r²SCAN+D3(BJ) predicts that hexagonal niobium pentachloride [No. 194] (remark: doubtful: two programs disagree under rev-vdW-DF2) has a volume per atom of 30.7 Å³ per atom. In experiments on NbCl5 (C2/m), the volume is 26.79 Å³/atom (diffraction).
rev-vdW-DF2 gives trigonal Hf4TiSe5Te5 [No. 156] (uniaxial strain ε = +0.75% along [1-100]) a volume per atom of 26.8 Å³ per atom.
GGA-PBEsol predicts that orthorhombic Ca2Co2SiN [No. 71] (biaxial ε_∥ = -0.5%, (010) plane) has a volume per atom of 16.0 Å³ per atom.
r²SCAN gives tetragonal Pt6CuIn [No. 123] a volume per atom of 15.3 Å³ per atom.
r²SCAN predicts that tetragonal terbium arsenate [No. 141] has a volume per atom of 13.2 Å³ per atom. As measured, it has a volume of 13.24 Å³/atom (diffraction).
MS-PBEl predicts that cubic TaRhPb [No. 216] has a volume per atom of 20.1 Å³ per atom.
r²SCAN gives hexagonal MgHf4InC2 [No. 187] a volume per atom of 17.9 Å³ per atom.
r²SCAN predicts that rhombohedral Au4SnP10 [No. 160] has a volume per atom of 19.6 Å³ per atom.
r²SCAN+rVV10 predicts that HgZn2O3 [Pmn21] has a volume per atom of 12.7 Å³ per atom.
GGA-PBEsol predicts that tetragonal SrPdZnAs2 [No. 119] has a volume per atom of 20.0 Å³ per atom.
r²SCAN predicts that trigonal CoPtPd2Si5 [No. 156] (uniaxial strain ε = +1.5% along [0001]) has a volume per atom of 15.3 Å³ per atom.
r²SCAN predicts that monoclinic MgZnSnIrSbO8 [No. 4] has a volume per atom of 11.9 Å³ per atom.
SevenNet-0+D3(BJ) (machine-learned potential) gives trigonal GeP2O6F2 [No. 147] a volume per atom of 12.7 Å³ per atom.
r²SCAN+rVV10 predicts that orthorhombic Y2CuSe [No. 63] has a volume per atom of 22.8 Å³ per atom.
r²SCAN gives tetragonal HfFe4Al8 [No. 139] (pressure: 5 GPa) (remark: doubtful) a volume per atom of 13.5 Å³ per atom.
GGA-PBEsol predicts that tetragonal YIn2AlN4 [No. 123] has a volume per atom of 12.3 Å³ per atom.
TPSS gives hexagonal indium oxide [No. 194] a volume per atom of 13.8 Å³ per atom. In the lab, In2O3 (R-3c) shows a volume of 12.61 Å³/atom (diffraction).
r²SCAN predicts that tetragonal HfTiPd2Ni2Al2 [No. 115] (superlattice, 1/1 stacking) has a volume per atom of 14.4 Å³ per atom.
LAK predicts that rhombohedral Mg2IrAl3 [No. 166] has a volume per atom of 16.6 Å³ per atom.
r²SCAN+rVV10 predicts that tetragonal Rb2KCdBr5 [No. 140] has a volume per atom of 34.4 Å³ per atom.
DFT-LDA gives hexagonal ZrNiP [No. 187] a volume per atom of 14.1 Å³ per atom.
r²SCAN predicts that rhombohedral CuGeAsSe [No. 160] has a volume per atom of 21.7 Å³ per atom.
r²SCAN gives LiAg2AsTeS3 [Pmn21] a volume per atom of 24.1 Å³ per atom.
r²SCAN predicts that MgZr2N [R-3m] has a volume per atom of 18.0 Å³ per atom.
AM05 gives hexagonal SrPd5 [No. 191] a volume per atom of 18.1 Å³ per atom. In experiments on it, the volume is 18.37 Å³/atom (diffraction).
r²SCAN+U gives triclinic FeVO4 [P-1] a volume per atom of 13.0 Å³ per atom. In experiments on it, the volume is 12.85 Å³/atom (diffraction).
MS-B86bl gives rhombohedral Mo2NiAl3 [No. 166] a volume per atom of 13.8 Å³ per atom.
r²SCAN gives orthorhombic SrPd6In6 [No. 71] a volume per atom of 19.4 Å³ per atom.
r²SCAN+rVV10 predicts that tetragonal oxygen [No. 136] has a volume per atom of 14.9 Å³ per atom.
r²SCAN+rVV10 gives rhombohedral barium bismuthate (biaxial ε_∥ = +2.25%, (11-20) plane) a volume per atom of 16.7 Å³ per atom. As measured, unstrained BaBiO3 (R-3) has a volume of 16.52 Å³/atom (diffraction).
r²SCAN gives orthorhombic Zr3SnN [No. 63] a volume per atom of 18.4 Å³ per atom.
r²SCAN predicts that orthorhombic In3Ga4Sn4 [No. 38] has a volume per atom of 24.1 Å³ per atom.